First-principles data

r²SCAN with spin–orbit coupling run on CdZnSeS [R3m], holes (remark: The undoped crystal's own electrons and holes change the coefficient by 10 μV/K or more up to 10¹⁸ per cm³ at 900 K, and the second set's often at heavier doping and lower temperature too. Those values hang on the gap, and on giving electrons and holes the same relaxation time. r2SCAN usually makes a gap too narrow. HSE06 gives these bands a gap of 1.49 eV) finished: thermoelectric power (TEP) at 900 K with doping of 1e+18 per cubic centimetre = 629 μV/K, thermoelectric power (TEP) at 900 K with doping of 1e+19 per cubic centimetre = 457 μV/K, thermoelectric power (TEP) at 900 K with doping of 1e+20 per cubic centimetre = 270 μV/K, thermoelectric power (TEP) at 900 K with doping of 1e+21 per cubic centimetre = 122 μV/K
r²SCAN+U shifted to the HSE06 gap run on CsF₆Mo [Immm, orthorhombic] finished: calculated absorption onset relative to the band gap = 3.54 eV, energy at which direct absorption first reaches 10 per micrometre = 5.82 eV, direct-transition absorption coefficient α(589 nm) = 0.00 per μm, ideal solar cell efficiency for a 0.5 μm thick absorber with direct absorption only = 0.3 %
r2SCAN run on Hf3Ta on amorphous SiO2 (remark: a learned potential made the glass) finished: Φm,eff = 3.71 eV, work function of the separated electrode = 3.43 eV, unrelaxed work of adhesion = 3.55 J m⁻²
r²SCAN+rVV10 with the gap of HSE06, with independent particles run on chalcopyrite AgAlSe₂, gap: HSE06, wavelength: 193, period: 100, width: 30, height: 250 finished: index of refraction of the film at 193 nm = 2.40, 193 nm k value of the film = 1.55
r2SCAN run on Ga₇La₂Rh [P-4m2, tetragonal] finished: ρλ figure of merit along the worst transport axis = 39.5 ×10⁻¹⁶ Ω m²
r2SCAN run on Co₄Sb₂Sc [P4₂/mnm, tetragonal] finished: PDOS(EF) of scandium 3d orbitals per eV per atom of Sc = 0.31, PDOS(EF) of cobalt 3d orbitals per eV per atom of Co = 0.68, PDOS(EF) of antimony 5s orbitals per eV per atom of Sb = 0.011, PDOS(EF) of antimony 5p orbitals per eV per atom of Sb = 0.14
r2SCAN run on Cu₉Sc₂Zr [R-3m, rhombohedral] finished: average interband dielectric loss factor ε″ over the 800–2500 nm band = 47
PBEsol run on MoNbS₈W₂ [Pmm2, orthorhombic], Bi substituting for W (Bi_{W}) (site 2 of 2), 1 in every 4 substituted (remark: doubtful: it includes the strain energy of another functional's geometry) finished: substitution energy = 5.94 eV
PBEsol+DMFT at 600 K with a fixed double counting, paramagnetic run on CoN₃Nb₂ [P-62m, hexagonal], double counting: fixed, bands: pbesol, kelvin: 600 finished: charge gap of the paramagnetic DMFT solution = 0.0 eV, effective mass enhancement from dynamical mean-field theory = 2.20, DMFT Sommerfeld coefficient per mole of formula units = 16.9 mJ/(mol K²), maximum persistent local magnetic moment along one axis in the paramagnetic state (DMFT) = 0.90 μB, largest DMFT instantaneous local moment m_inst along the spin quantisation axis = 1.74 μB
PBEsol run on Hf₁₈Li₅MgN₂₄ [P-3m1, trigonal], wavelength: 633, thickness: 10 finished: redness (a*) = -11, b* value = -20, chroma = 23, flat-surface solar absorptance = 47 %, visible light transmittance of a film 10 nm thick = 85 %, photon-energy span of the hyperbolic band = 0.00 eV
PBEsol run on CaRu2Zn2B [P4/mmm] finished: electrical resistivity at 300 K = 45.8 μΩ·cm
r²SCAN+U run on Ag₂Cl₆CoMn [R3, rhombohedral] finished: site-projected magnetic moment of Co = -2.67 μB, site-projected magnetic moment of Mn = 4.48 μB
r²SCAN+rVV10 run on AlCoPtTi [F-43m, cubic] finished: bulk modulus B0 = 194 GPa
r²SCAN+rVV10 run on (C4H4N2)(C6H2O2F4) [P-1] finished: effective electron mass in the a direction = 2.8 mₑ
HSE06 run on GaAlB2P4 [Amm2], on the lattice of GaAlB2As4 finished: calculated E_gap = 1.77 eV
HSE06 run on AlGa₂PSb₂ [Imm2, orthorhombic] finished: E_form = -0.34 eV per atom
r2SCAN run on CuB2S4O16 [P-1], neutral B vacancy, B-rich finished: E_f = 9.51 eV
r2SCAN run on Al₂Pt₈Ta [C2/m, monoclinic] finished: ε2^inter(0.5 eV) = 86, ε2^inter(0.75 eV) = 50, ε2^inter(1 eV) = 34, ε2^inter(1.25 eV) = 29, ε2^inter(1.5 eV) = 28, ε2^inter(2 eV) = 26
r2SCAN run on Co₆LuScTi₄ [I4/mmm, tetragonal] finished: magnetic moment = 0.35 μ_B/atom
r2SCAN run on AlIrMnTa [F-43m, cubic] finished: convex hull distance ΔE_hull = 0.0 meV atom⁻¹, cohesive energy per atom = 6.09 eV per atom, density = 13.46 g/cm3, E_form (SOC) = -0.619 eV per atom
r2SCAN run on Ac3Mg2VO9 [P-3m1] finished: convex hull distance ΔE_hull = 11 meV atom⁻¹, cohesive energy per atom = 6.25 eV per atom, density = 8.25 g/cm3, E_form (SOC) = -3.293 eV per atom
r2SCAN run on Al₂Ca₆Mg₅O₃₆Si₁₁ [P1, triclinic] finished: C11 = 231 GPa, C12 = 63.7 GPa, C13 = 66.5 GPa, C22 = 220 GPa, C23 = 65.0 GPa, C33 = 282 GPa
r²SCAN+rVV10 run on Br₃KSr [R-3, rhombohedral] finished: occupation n_3p per K atom = 6.0, occupied K 3p band center relative to the valence band maximum = -11.41 eV, occupation n_4p per Br atom = 5.8, occupied Br 4p band center relative to the valence band maximum = -0.67 eV
r2SCAN run on Ba₂BiGa₃In₄ [P-4m2, tetragonal] finished: real part of the dielectric function at 633 nm = -2.7, Im(ε) at 633 nm = 24
r²SCAN+rVV10 with dielectric-dependent hybrid r²SCAN band edges run on cubic indium phosphide (100)/tetragonal InGaAs₂ (001) [zincblende (100)], lattice match 4 (remark: not checked against measurements) finished: VBO (film relative to the substrate) = -0.50 eV, CBO (film relative to the substrate) = 0.45 eV
r2SCAN run on CrTiNbN3 [P3m1], +2.25% biaxial strain in the (10-10) plane finished: near-Fermi-level density of states (DOS, window half-width ≈ 0.2 eV) = 0.348 states/eV per atom, electron spin polarization in an energy window around EF = -12.93 %, maximum atom-resolved spin moment = 2.647 μB
r²SCAN+rVV10 run on Ag₂PRbSSe₃ [Cm, monoclinic] finished: average partial charge on rubidium by Bader partitioning = 0.80 e, average partial charge on silver by Bader partitioning = 0.36 e, average partial charge on phosphorus by Bader partitioning = 0.80 e, average partial charge on selenium by Bader partitioning = -0.51 e, average partial charge on sulfur by Bader partitioning = -0.79 e
HSE06 run on GeO₂ [I-4, tetragonal], Al substituting for Ge (Al_{Ge}), 1 in every 12 substituted finished: calculated largest energy gap near the Fermi level = 3.263 eV, calculated E_LUMO − E_HOMO = 2.197 eV, total spin moment ms of the cell = 1 μB, maximum atom-resolved spin moment = 0.444 μB; vs experiment: undoped GeO2 (rutile, P42/mnm): band gap = 4.68 eV (10 K, optical absorption)
r²SCAN+rVV10 run on AgNb₂Te₄ [C2/m, monoclinic] finished: surface energy γ of the lowest-energy face in its most stable termination = 0.33 J m⁻², Φ (lowest-energy face, lowest-energy termination) = 5.22 eV
r2SCAN run on C₂Ca₆CoN₇ [P2₁2₁2, orthorhombic] finished: rate of change of the band gap with pressure = -11.6 meV/GPa, calculated band gap volume deformation potential = 0.71 eV, calculated hydrostatic deformation potential of the lowest direct gap (dE/d ln V) = 0.71 eV, d ln M/d ln V = 0.02, bulk modulus under hydrostatic loading = 61.1 GPa
r2SCAN run on Cu₂In₃Sr [Cmcm, orthorhombic] finished: average partial charge on strontium by Bader partitioning = 1.35 e, average partial charge on copper by Bader partitioning = -0.30 e, average partial charge on indium by Bader partitioning = -0.25 e
r²SCAN+U+rVV10 run on Cs3Cr2Cl9 [P63/mmc] finished: average Bader volume of Cs = 35.5 Å3, average Bader volume of Cr = 9.1 Å3, average Bader volume of Cl = 29.6 Å3